Reported measurements

CoS2 (pyrite, Pa-3, 12 atoms per cell) | experimental | unit cell volume 168.5 Å³
CdH5C5N4Cl3 (P21/c, Z = 4, 298 K, diffraction) | experimental | unit cell volume 989.5 Å³